Simulation summary

At the r2SCAN level, Al₄Si (aluminum silicide) (space group I4/m) shows a shear modulus of 27.1 GPa, a Young modulus of 74.1 GPa, a Poisson's ratio of 0.36, a density of 2.93 g cm⁻³, a bulk modulus of 91.2 GPa and an A^U of 1.3.
According to r2SCAN, MgPdAs (magnesium palladium arsenide) (space group P4/nmm) has a ρλ product along the least favorable axis of 14.6 ×10⁻¹⁶ Ω m².
At the r2SCAN+rVV10 level, the TlInSe₂ (110)/BAs (111)B interface shows an interfacial work of separation of 0.552 J/m2 and a shortest interatomic distance across the interface of 2.43 Å.
According to r2SCAN, YSc2RhPd2Sn3 (space group Amm2) has an electric field gradient (EFG) V_zz at yttrium nuclei of -1.01 ×10²¹ V/m², an EFG asymmetry parameter η at the Y site of 0.14, an electric field gradient (EFG) V_zz at scandium nuclei of 0.61 ×10²¹ V/m², an EFG asymmetry parameter η at the Sc site of 0.63, a magnitude of e²qQ/h at the Sc site of 3.24 MHz and a maximum scandium nuclear quadrupole resonance (NQR) frequency of 0.666 MHz.
According to r2SCAN+rVV10, amorphous Si₀.₇₃P₀.₁₆B₀.₁₁O₂.₀₂ (remark: a learned potential made the glass) has a density of 2.25 g cm⁻³.
According to MS1, fcc Au (-1.2% [110] uniaxial strain) has an average volume per atom of 16.9 Å³ per atom. Experimentally, unstrained Au (Fm-3m) has a volume of 16.96 Å³/atom (diffraction).
According to r2SCAN + SOC, electrons in BaPtTeO6 (space group P312) has a max. power factor/τ (T = 300 K) of 11 ×10¹⁰ W/(m K² s), a max. power factor/τ (T = 600 K) of 24 ×10¹⁰ W/(m K² s) and a max. power factor/τ (T = 900 K) of 30 ×10¹⁰ W/(m K² s).
At the PBEsol level, Al_Pt in CaPtF₆ (calcium platinum fluoride) (space group R3̄) (site fraction 1/4) shows a net magnetic moment of the simulation cell (spin only) of 1 Bohr magnetons and a largest atomic spin magnetic moment of 0.135 Bohr magnetons.
According to r2SCAN, NbRhPtZn intermetallic (space group I4̄m2) has a plasma energy of 3.01 eV, an rms Fermi velocity ⟨v_F²⟩^(1/2) of 3.84 ×10⁵ m/s, a ρλ of 25.0 ×10⁻¹⁶ Ω m², a min. plasma freq. of 2.46 eV, a ħω_p (max) of 3.87 eV and a resistivity scaling figure of merit ρλ for the best axis of 15.9 ×10⁻¹⁶ Ω m².
According to r2SCAN, Co2Pt7 (space group Fmmm) has a Co-site μ_spin magnitude (incl. SOC) of 2.28 Bohr magnetons, a Pt-site μ_spin magnitude (incl. SOC) of 0.24 Bohr magnetons and a total m_s (with SOC) of 5.99 μB per formula unit.
At the r2SCAN level, CuNiO₂ (copper nickel oxide) (space group R3̄m) (at the lattice parameters of CuFeO₂) (remark: doubtful: a control may not isolate what it is meant to, or may not be quite as described) shows a mean nearest-neighbor separation of 1.874 Å and an average Ni-site bond length (6 nearest neighbors) of 1.952 Å.
According to r2SCAN with HSE06 band edges, the GaAs (110)–TiNi₃ interface (remark: this method failed its lab check) has a Schottky barrier to the conduction band of 0.53 eV and a Schottky barrier to the valence band of 0.70 eV.
According to LDA+SOC, LaOBr (space group P4/nmm) (at p = 0.5 GPa) has a min. optical phonon freq. at Γ (imag. as negative) of 101.3 cm⁻¹.
At the r2SCAN+rVV10 shifted to the HSE06 gap level, Nd₂Br₃ (neodymium bromide) (space group C2/m) shows a long-wavelength refractive index of 2.85, an electronic dielectric constant of 8.12, a 589 nm refractive index of 2.90, a birefringence in the long-wavelength limit of 0.211, a birefringence at 589 nm of 1.464 and a direct absorption edge (α = 1 μm⁻¹) of 1.09 eV.
At the HSE06 level, TlCoGaF₆ (thallium cobalt gallium fluoride) (space group C2) shows a computed bandgap of 5.12 eV.
According to r2SCAN, Ni₃VTe₂Se₂ (space group Cmm2) has a spontaneous magnetization of 0.18 T and a spin polarization at the Fermi level of -26 %.
According to r2SCAN, VRuAs (space group F-43m) has a most intense Raman peak of 217 cm⁻¹, an area percentage of the strongest Raman peak of 71, a Raman efficiency dS/dΩ of the most intense line of 9600 ×10⁻⁹ per cm per sr, a Raman efficiency summed over all modes of 14000 ×10⁻⁹ per cm per sr and a Tr(ε_∞)/3 of 25.44.
According to r2SCAN, K2MgSb (space group Cmcm) has a shear modulus of 9 GPa and a Young modulus of 22 GPa.
According to r2SCAN, MnGaSi (manganese gallium silicide) (space group P4/nmm) has an average volume per atom of 12.1 Å³ per atom.
At the r2SCAN+U+rVV10 level, YCrF₆ (yttrium chromium fluoride) (space group C2/m) shows an electric field gradient (EFG) V_zz at yttrium nuclei of 13.0 ×10²¹ V/m², an EFG asymmetry parameter η at the Y site of 0.53, an electric field gradient (EFG) V_zz at chromium nuclei of 1.63 ×10²¹ V/m², an EFG asymmetry parameter η at the Cr site of 0.60, a magnitude of e²qQ/h at the Cr site of 5.91 MHz and a maximum chromium nuclear quadrupole resonance (NQR) frequency of 3.13 MHz.
According to r2SCAN+rVV10 shifted to the HSE06 gap, BaAg₂OsBr₈ (barium silver osmium bromide) (space group P1̄) has a computed absorption edge offset above E_g of 0.07 eV, a direct absorption edge (α = 10 μm⁻¹) of 1.78 eV, a 589 nm absorption coefficient due to k-conserving transitions of 20 per μm and an ideal solar cell efficiency for a 0.5 μm thick absorber with direct absorption only of 30.9 %.
At the mBEEF level, Li3CuCl4 (space group I-42m) shows a conduction-band effective mass of 0.51 mₑ.
At the r2SCAN with HSE06 band edges level, C_N in Hf₃O₃N₂ (space group Cm) (on the 2a site, fractional coordinates 0.56, 0, 0.36) (remark: further charges may be stable) shows a number of unpaired electrons in the +3 charge state of 0.00, a number of unpaired electrons in the 0 charge state of 1 and a number of unpaired electrons in the -1 charge state of 0.00.
At the PBEsol level, Co₄AgZn₅ intermetallic (space group C222₁) shows a heat of formation of -0.04 eV per atom.
According to r2SCAN+rVV10 with HSE06 band edges, C2/c PrNbO4(22-1) on Pmn21 Cu2MgSiSe4(010) (remark: 4f levels left out) has a VBM of PrNbO₄ relative to Cu₂MgSiSe₄ of -2.65 eV and a CBM of PrNbO₄ relative to Cu₂MgSiSe₄ of 0.47 eV.
At the r2SCAN level, K3La(BO3)2 (space group Pnnm) shows a conduction-band effective mass of 0.57 mₑ.
At the r2SCAN level, Ti2Cu4Zn (space group Immm) shows a C_abs/V of a small sphere in water (400–700 nm) of 17 μm²/μm³ and a C_abs/V of a small sphere in water (700–1350 nm) of 4.1 μm²/μm³.
According to r2SCAN, Mg₅Pd₆Pt intermetallic (space group Immm) has an interband ε_2 at 0.5 eV of 61, an interband ε_2 at 0.75 eV of 40, an interband ε_2 at 1 eV of 36, an interband ε_2 at 1.25 eV of 30, an interband ε_2 at 1.5 eV of 21 and an interband ε_2 at 2 eV of 16.
According to r2SCAN, LaIrPdSn2 (space group P4/nmm) has a heat of formation of -0.79 eV per atom.
According to r2SCAN, a (100) slab of LaRhGe₃ (lanthanum rhodium germanide) (space group I4mm) (LaRhGe₃-terminated, with LaRhGe₃ beneath) has a WF of 3.96 eV.
According to r2SCAN + SOC, monoclinic GeP (space group C2/m) (remark: The undoped crystal's own electrons and holes change the coefficient by 10 μV/K or more up to 10¹⁹ per cm³ at 900 K, and the second set's often at heavier doping and lower temperature too. Those values hang on the gap, and on giving electrons and holes the same relaxation time. r2SCAN usually makes a gap too narrow. HSE06 gives these bands a gap of 1.10 eV) has a Seebeck coefficient along the most conductive principal axis at 600 K without doping of 448 μV/K, a Seebeck coefficient along the most conductive principal axis at 900 K without doping of 292 μV/K, a 600 K undoped thermopower along the axis of second-highest σ of -199 μV/K, a 900 K undoped thermopower along the axis of second-highest σ of -139 μV/K, an undoped Seebeck coefficient along the third-best conducting direction at 600 K of -698 μV/K and an undoped Seebeck coefficient along the third-best conducting direction at 900 K of -562 μV/K.
According to DD-PBE0, CdHg2S2Se (space group C2) has a computed bandgap of 1.82 eV.